We ran r²SCAN on ScIrCuSn [F-43m, #216] and found that its imaginary part of the interband dielectric function at 3 eV is 14 and its imaginary part of the interband dielectric function at 5 eV is 14.
When La5RhSn2 [Pbam, #55] is calculated with r²SCAN, the La 5d partial density of states at the Fermi level per eV per La atom is 0.99, the La 4f partial density of states at the Fermi level per eV per La atom is 0.090, the Rh 4d partial density of states at the Fermi level per eV per Rh atom is 0.15, the Sn 5s partial density of states at the Fermi level per eV per Sn atom is 0.013 and the Sn 5p partial density of states at the Fermi level per eV per Sn atom is 0.25.
We ran r²SCAN on Y6CrGe2S14 [P1, #1] and found that its formation energy relative to the convex hull is 16 meV atom⁻¹, its cohesive energy is 5.12 eV/atom and its mass density is 4.03 g/cm³.
When I4/mcm Pt3Ge(101) on P-3m1 BaMg2Sb2(0001) is calculated with r2SCAN+rVV10 with HSE06 band edges (remark: this method failed a lab check: a barrier's change between two metals on one substrate), the Φ_Bn is 0.55 eV and the Φ_Bp is 0.62 eV.
When MgZn2O3 [I4/mmm] (-0.8% biaxial strain in the (001) plane) is calculated with r²SCAN, the calculated minimum direct energy gap is 3.498 eV. Experimentally, MgZn2O3 (alloy, P63mc) has a band gap of 3.99 eV (film, optical transmission).
When Cs2TlCrI6 [Fm-3m, #225] is calculated with r2SCAN+U+rVV10, the largest on-site spin moment (sphere-integrated) is 3.27 μB.
We ran r2SCAN+U on BaLuCuFeO5 [P4mm, #99] and found that its shear modulus μ is 63.2 GPa, its E-modulus is 161 GPa, its Poisson coefficient is 0.28, its mass density is 7.43 g/cm³, its inverse volume compressibility is 97.9 GPa and its A^U is 1.7.
When a sheet of PtSSe [P-3m1] (4 layers) is calculated with rev-vdW-DF2, the cleaving energy is 0.5 J/m2.
When Li2PbGeS4 [I-42m, #121] is calculated with GGA-PBE, the ΔE_f is -0.8 eV/atom.
We ran HSE on K2PbMnI6 [R-3, #148] and found that its calculated minimum direct energy gap is 3.15 eV and its calculated SOC-corrected band gap is 2.72 eV.
When MgAgAs-type ErPdSb is calculated with r²SCAN (remark: without LO-TO splitting), the highest-frequency Γ mode without LO–TO splitting is 150 cm-1.
We ran optPBE-vdW on InGaSe2Te [Cm, #8] (-1.5% (001) biaxial strain) (remark: without LO-TO splitting) and found that its highest-frequency Γ mode without LO–TO splitting is 277 cm-1.
When C8H6O4S2W [P-1, #2] is calculated with r2SCAN+rVV10, the O 2p PDOS per atom integrated over occupied states is 4.4, the occupied O 2p band center relative to the valence band maximum is -6.71 eV, the S 3p PDOS per atom integrated over occupied states is 4.2 and the occupied S 3p band center relative to the valence band maximum is -2.72 eV.
When L10 NiFe is calculated with r²SCAN, the wavenumber of the lowest-lying optical phonon at the Brillouin zone centre (negative if imaginary) is 212.8 cm-1.
When K2MoO3(SeO3) [P2_1/c, #14] is calculated with r²SCAN, the highest longitudinal-optic (LO) polar mode frequency is 933 cm-1.
We ran r²SCAN on V7Fe [I4/mmm] and found that its elastic stiffness C11 is 204 GPa, its elastic stiffness C12 is 157 GPa, its elastic stiffness C13 is 105 GPa, its elastic stiffness C33 is 269 GPa, its elastic stiffness C44 is 28.6 GPa and its elastic stiffness C66 is 93.6 GPa.